Computed values

1. Au2CsF7 [Cc]: DFT-LDA volumetric mass density 6.52 g/cm³
2. zinc-blende CdSe [F-43m]: PW91 V/N 29.8 Å^3/atom [measured: CdSe (P63mc): volume = 28.05 Å³/atom (diffraction)]